First-principles data

Fd-3m Ge(100) deposited on I-42d MgGeP2(001) by r²SCAN+rVV10 → shortest interatomic distance across the interface 2.38 Å
AlHfNbO6 (P42nm), (100) surface, 9.3 Å film by r²SCAN → surface electron affinity (EA) 4.89 eV
orthorhombic Ag2CdGeS4 (#33), Zn_Cd center, 1 in 4 by HSE → calculated largest Eg near the Fermi energy 2.073 eV, calculated E_LUMO − E_HOMO 2.073 eV [experimental value: undoped Ag2CdGeS4 (Pna21): band gap = 2.32 eV (UV/vis/NIR diffuse reflectance)]
monoclinic CF2La6N3 (#12) by r²SCAN → elastic constant C46 15.1 GPa
Mg2Ag8Zn (Imm2) by r²SCAN → spectral extent of optical hyperbolicity 0.00 eV, mean ε2 over 800–2500 nm (interband only, no Drude term) 30
orthorhombic BaC2Ni (#38) by r²SCAN → elastic constant C44 87.7 GPa, elastic constant C55 44.8 GPa, elastic constant C66 41.5 GPa
cubic CdS (#216) by revTPSS → polycrystalline shear modulus G 15.4 GPa, E (polycrystalline average) 42.3 GPa, Poisson coefficient ν in the isotropic approximation 0.373, C11 66.6 GPa, C12 49.9 GPa, C13 49.9 GPa [experimental value: CdS (P63mc): Young's modulus = 45 GPa, Poisson's ratio = 0.364 (isotropic average of measured elastic constants); CdS (hexagonal, P63mc): shear modulus = 15 GPa (polycrystal, 293 K)]
rhombohedral Hf2Mn9Nb (#166) by r²SCAN → Nb quadrupolar coupling magnitude 26.9 MHz, frequency of the uppermost Nb NQR line 4.34 MHz
trigonal F2NiO6S2 (#147) by r²SCAN+U+rVV10 → 1D u_rms(Ni) at 298 K 0.100 Å, 1D u_rms(S) at 298 K 0.099 Å, 1D u_rms(O) at 298 K 0.122 Å, 1D u_rms(F) at 298 K 0.139 Å
Zr6CoNi (Amm2) by r²SCAN → elastic constant C11 155 GPa, elastic constant C12 86.0 GPa, elastic constant C13 89.0 GPa, elastic constant C22 180 GPa, elastic constant C23 72.0 GPa, elastic constant C33 143 GPa
monoclinic O9Ti2V2 (#15), gap: HSE06, wavelength: 248, period: 100, width: 30, height: 150 by Meep, on r²SCAN with the gap of HSE06 → wire-grid extinction ratio (ER) at λ = 248 nm 47.6 dB, wire-grid polarizer transmittance at 248 nm 40 %
high-temperature hexagonal Al2BaO4, +2.4% uniaxial strain along [0001] by HSE (remark: doubtful) → mh* (harmonic average over directions) 1.968 m_0
Sr2CuAu2 (C2/m) by r²SCAN → zz component of the Cu electric-field-gradient tensor in its principal axis system 4.85 ×10²¹ V/m², electric field gradient asymmetry η at the copper nucleus 0.12, Cu quadrupolar coupling magnitude 25.8 MHz, frequency of the uppermost Cu NQR line 12.9 MHz
hexagonal S2ScTl (#194), H_i center by r²SCAN, against HSE06's band edges → donor level below the CBM 0.86 eV, defect acceptor level above the valence band edge 0.58 eV, depth ΔE of the deepest defect level from the closer of Ec and Ev 0.58 eV, formation energy of interstitial H⁺ with the Fermi level at the valence band maximum 1.10 eV
monoclinic Ag2As2Cs3Rb (#6) by r²SCAN+rVV10 → hole effective mass mh* at 5° to the [10−1] axis 1.2 m_0, hole effective mass mh* at 2° to the [101] axis 2.8 m_0, b-axis hole mass mh,b 3.5 m_0
orthorhombic BiCa2O5Zn (#36) by r²SCAN → net spin moment 0.00 μB/atom
trigonal Po2Th (#164), temperature: 300 by Boltzmann equation in r²SCAN+rVV10 (remark: relaxed again to a volume 8% larger than its try's) → isotropically averaged lattice contribution to the thermal conductivity at 300 K (vdW-corrected r2SCAN) 3.16 W/m·K, r2SCAN BTE phonon thermal conductivity κph in the direction of poorest heat conduction at 300 K 1.06 W/m·K, highest-to-lowest directional ratio of lattice thermal conductivity κl at 300 K obtained by solving the BTE with r2SCAN force constants 3.98, average frequency-normalised phonon linewidth at 300 K (Boltzmann transport, r2SCAN) 1.04 %, proportion of κL due to wave-like phonon tunnelling at 300 K (Boltzmann equation, r2SCAN) 0.71 %
tetragonal AlHg3La (#107), -0.5% biaxial strain in the (001) plane by GGA-PBEsol → V/N 23.3 Å3/atom
P-31c Ti6O(0001)/R-3c FeBO3(0001) contact by r²SCAN+rVV10 with HSE06 band edges (remark: this method failed a lab check: a barrier's change between two metals on one substrate) → n-type Schottky barrier height 0.986 eV, p-type Schottky barrier height 2.75 eV
monoclinic PSc6Se3Si2 (#12) by r²SCAN → CIELAB lightness L* 69, CIELAB red-green coordinate a* 3, colour coordinate b* 5, C* 6
triclinic S2Zr5 (#2) by GGA-PBEsol → DOS near EF (about ±0.4 eV) 0.732 states/eV per atom
orthorhombic Cr2LaO8Sr3 (#38) by r²SCAN+U shifted to the HSE06 gap → index of refraction for a-polarized light (589 nm) 1.76, index of refraction along b at a wavelength of 589 nm 1.76, RI at 589 nm (along c) 2.16
monoclinic As4Pd4Ti2Zr (#6) by r²SCAN → average net Bader charge per Zr atom 1.66 e, average net Bader charge per Ti atom 1.48 e, average net Bader charge per Pd atom -0.43 e, average net Bader charge per As atom -0.72 e
Co3Ir2 (P2/c) by r²SCAN → plasma energy ħω_p 2.46 eV, RMS Fermi velocity 1.83 ×10⁵ m/s, ρ0 × λ 17.1 ×10⁻¹⁶ Ω m², minimum plasma frequency 2.23 eV, largest intraband plasma frequency 2.81 eV, ρ0λ along the best axis 14.7 ×10⁻¹⁶ Ω m²
Y6SeO12 (R-3), Ca on Y's site by r²SCAN with HSE06 band edges → zero-phonon line for electron capture in charge state 0 2.68 eV, relaxation energy for electron capture in charge state 0 1.15 eV, avg. phonon energy (e⁻ capture at q = 0) 51 meV, S (Huang–Rhys, lower bound) for e⁻ capture at q = 0 22.5, classical barrier for nonradiative electron capture in the 0 charge state 0.51 eV, peak photon energy emitted if electron capture by the 0 charge state is radiative 1.53 eV
kiddcreekite (Cu6S8SnW) by r²SCAN → V/N 19.7 Å3/atom
Mg4Zn (I4/m) by r²SCAN → real part of the relative permittivity at 633 nm -35, optical dielectric constant (imaginary part, 633 nm) 11
MgTa2Ir3Sb3 (Cc), C on Sb's site, site 4a at 0.25 0.25 0.26 by r²SCAN with HSE06 band edges → zero-phonon line for electron capture in charge state 0 0.78 eV, relaxation energy for electron capture in charge state 0 0.12 eV, avg. phonon energy (e⁻ capture at q = 0) 24 meV, S (Huang–Rhys, lower bound) for e⁻ capture at q = 0 5.1, classical barrier for nonradiative electron capture in the 0 charge state 0.89 eV, peak photon energy emitted if electron capture by the 0 charge state is radiative 0.66 eV
tetragonal AlMnSi (#129), (001)-oriented surface, 5.7 Å film by MACE-MPA-0 (machine-learned potential) → surface energy γ 1.66 J/m^2
La2CoIrO6 (P21/c) by r²SCAN+U → average on-site plus induced spin moment μs per Co 3 Bohr magnetons, average on-site plus induced spin moment μs per Ir 1 Bohr magnetons
tetragonal DyLi2NdO2Se2 (#99) by HSE (remark: 4f levels left out) → calculated bandgap 3.50 eV
orthorhombic BaIn2Se4 (#70), (001)-oriented surface, terminated by half a layer of Ba, with Se, In2Se2, Se, Ba and Se beneath, from the bulk band edges by r²SCAN+rVV10 → surface ionization potential 4.53 eV